Computed values

Co2Ge2Zr in I4/mmm, #139, +1.6% biaxial strain in the (110) plane, other dimensions held
functional: DFT-HSE06
electronic DOS in a window of about ±0.2 eV centered on the Fermi energy: 0.340 states/eV per atom
strain energy: 9.764 meV atom⁻¹
average in-plane stress (σxx + σyy)/2 (tensile > 0): 6.536 GPa

fct CoPt
functional: DFT-HSE06
remark: doubtful: it relaxed to a cell whose proportions differ from the given one's by over 8%
electronic DOS in a window of about ±0.2 eV centered on the Fermi energy: 0.332 states/eV per atom
degree of spin polarisation around EF: -33.11 %
largest on-site spin moment: 2.453 μ_B
measured: ordered moment = 1.7 μB (for Co, on a powder)